Laboratory data

Nb10Ge7 (superstructure of Mn5Si3 (D8_8) type, P-3m1, Z = 3, electron diffraction) by measurement -> volume of the unit cell 831.3 Å³
H6C2N2O (P212121, Z = 4, 130 K, diffraction) by measurement -> volume of the unit cell 375.2 Å³
U3Si2 (U3Si2 type, P4/mbm, Z = 2) by measurement -> volume of the unit cell 209.7 Å³
RbAu3Se2 (P-3m1, Z = 1, diffraction) by measurement -> volume of the unit cell 169 Å³
Rb3As11 (Pbcn, 56 atoms per cell, diffraction) by measurement -> volume of the unit cell 1802 Å³
CuGaS2 (chalcopyrite, I-42d, Z = 4) by measurement -> volume of the unit cell 299.2 Å³
TlI (CsCl type, Pm-3m, 2 atoms per cell) by measurement -> volume of the unit cell 73.98 Å³
BaMgC2O6 (R-3m, hexagonal axes, Z = 3, diffraction) by measurement -> volume of the unit cell 366.3 Å³